Computed values

Crystal & Symmetry & Case & lab value & Method & Remark & Result \\
\hline
InS & Pnnm & - & volume 23.29 Å³/atom (diffraction) & HSE06 & - & cell volume per atom 25.5 Å³/atom \\
SrLa2Sn9 & P4/mmm & - & - & r²SCAN & - & magnitude of e²qQ/h at the La site 1.22 MHz; highest nuclear quadrupole resonance frequency of lanthanum 0.262 MHz \\
Cu2HgI4 & P-42m & - & volume 32.40 Å³/atom (diffraction) & PET-OMAD-S (machine-learned potential) & - & cell volume per atom 32.2 Å³/atom \\
K2CoCl4 & P21/m & - & - & r²SCAN+U+rVV10 & - & electron effective mass for density of states calculations 17 m_e; effective density of states at the conduction band edge at 300 K 1.7e+21 cm⁻³; CB1–CB2 separation within the CBM spin channel 0.00 eV; effective mass of holes 11 m_e; m*_DOS,h 10 m_e; N_v at 300 K 8e+20 cm⁻³ \\
C7H11NO4 & P21 & - & - & r²SCAN+rVV10 & - & elastic modulus c44 16.7 GPa; elastic modulus c55 12.4 GPa; elastic modulus c66 7.3 GPa; elastic modulus c15 3.1 GPa; elastic modulus c25 -2.6 GPa; elastic modulus c35 9.2 GPa \\
tetragonal tin(100)/hexagonal NdGa2(10-11) stack, coincidence cell 2 & - & - & - & r²SCAN+rVV10 & - & work of separation (WoS) 1.39 J/m²; shortest nearest-neighbour distance across the interface 2.74 Å; work function of the film minus that of the substrate 0.237 eV \\
Rb2Mg3SiAs4 & C222 & - & - & r²SCAN+rVV10 & - & EFG V_zz (As) 17.6 ×10²¹ V/m²; As-site field-gradient asymmetry parameter 0.39; magnitude of e²qQ/h at the As site 132 MHz; highest nuclear quadrupole resonance frequency of arsenic 67.6 MHz \\
Ag2Zn3Ga2 & C2/m & - & - & r²SCAN & - & interband imaginary permittivity ε″ at 3 eV 10; interband imaginary permittivity ε″ at 5 eV 2.5 \\
Mn2Nb2O7 & C2/m & (010) slab, outermost layer Mn, subsurface 2 O, from the bulk band edges & - & HSE06 & - & surface ionisation energy 6.60 eV \\
K2Pa2PuTe6 & C2/m & - & - & r²SCAN+rVV10 & - & magnetic moment per atom 0.73 Bohr magnetons per atom \\
SiHF3 & Cmc21 & pressurized to 1.5 GPa & - & rVV10 & - & lowest zone-centre optic mode frequency (negative when imaginary) 56.10 cm^-1 \\
Heusler MnCo2Si & - & -1% equibiaxial strain in (001) & unstrained MnCo2Si (L21, Fm-3m): ordered moment 3.6 μB (for Mn) & PBEsol+SOC & - & density of electronic states g(E) within roughly 0.2 eV on either side of the Fermi level 0.305 states/eV per atom; maximum local spin moment 2.935 Bohr magnetons; maximum magnitude of the site-projected orbital moment 0.026 Bohr magnetons \\
MgSnAsP & I212121 & lithium-on-magnesium substitution (Li_Mg) & - & r²SCAN+rVV10 with HSE06 band edges & - & acceptor ionization energy (0/−) 0.04 eV; E_c − ε(0/−) 1.67 eV \\
K3(CO3)F & R-3c & holes & - & HSE06 + SOC & The holes are so heavy that they may hop rather than move in bands, which the calculation assumes & (S²σ/τ)_max at T = 300 K 4.4 ×10¹⁰ W/(m K² s); (S²σ/τ)_max at T = 600 K 3.5 ×10¹⁰ W/(m K² s); (S²σ/τ)_max at T = 900 K 2.5 ×10¹⁰ W/(m K² s) \\
hexagonal sodium phosphide (0001)/hexagonal molybdenum diselenide (0001) stack & - & - & - & r²SCAN+rVV10 & - & work of separation (WoS) 0.393 J/m²; shortest nearest-neighbour distance across the interface 2.98 Å; interface dipole -1.53 eV \\
Ti4TaIn3 & I4/mmm & - & - & r²SCAN & metallic, and in good metals electrons carry most of the heat & Pugh ratio (K/G) 2.35; v_l 4.82 km/s; speed of sound (transverse waves) 2.51 km/s; Debye sound velocity v_D 2.81 km/s; T_Debye 317 K; κ_ph,min 0.79 W/mK \\
C10H12O3N2 & P1 & - & volume 10.47 Å³/atom (298 K, diffraction) & r²SCAN+rVV10 & - & cell volume per atom 9.8 Å³/atom \\
Hf3NiRh2Ga3 & P-62m & - & - & r²SCAN & - & density of states at the Fermi energy 0.40 per eV per atom \\
WMoRh & I4mm & - & - & r²SCAN & metallic, and in good metals electrons carry most of the heat & Pugh ratio (K/G) 4.22; v_l 5.26 km/s; speed of sound (transverse waves) 2.23 km/s; Debye sound velocity v_D 2.52 km/s; T_Debye 304 K; κ_ph,min 0.89 W/mK \\
cubic perovskite CsYbF3 & Pm-3m & - & - & r²SCAN + SOC & The undoped crystal's own electrons and holes change the coefficient by 10 μV/K or more up to 10²¹ per cm³ at 300 K, up to 10²¹ at 600 K and up to 10²¹ at 900 K, and the second set's often at heavier doping and lower temperature too. Those values, of which some even have their sign reversed, hang on the gap, and on giving electrons and holes the same relaxation time. r2SCAN can close a real gap. HSE06 gives these bands a gap of 1.18 eV; The holes are so heavy that they may hop rather than move in bands, which the calculation assumes & electrical conductivity per relaxation time σ/τ of the undoped material at 300 K 33 ×10¹⁸ per Ω m s; electrical conductivity per relaxation time σ/τ of the undoped material at 600 K 45 ×10¹⁸ per Ω m s; electrical conductivity per relaxation time σ/τ of the undoped material at 900 K 55 ×10¹⁸ per Ω m s \\
Mo2CrFe3 & R-3m & - & - & r²SCAN + SOC & - & m_orb(Cr) for M ∥ c -0.028 Bohr magnetons; m_orb(Fe) for M ∥ c 0.054 Bohr magnetons; local orbital moment on Cr for spin quantisation along the a axis -0.026 Bohr magnetons; local orbital moment on Fe for spin quantisation along the a axis 0.054 Bohr magnetons \\
Ti6NbAl5 & P2/m & pressurized to 8 GPa & - & EV93 & - & density of electronic states g(E) within roughly 0.4 eV on either side of the Fermi level 0.774 states/eV per atom \\
Nd4MnOSe6 & P63mc & - & - & r²SCAN & - & constant-volume specific heat capacity at 298 K 0.254 J/g·K \\
a-SiO2/largely crystalline HfO2 with a dipole layer of mixed oxide, 75% Gd plus 25% Li & - & - & - & r²SCAN & a learned potential made the glass & threshold voltage shift -0.629 V; increase in stack thickness 2.178 Å; energy per cation relative to the crystalline oxide -0.267 eV \\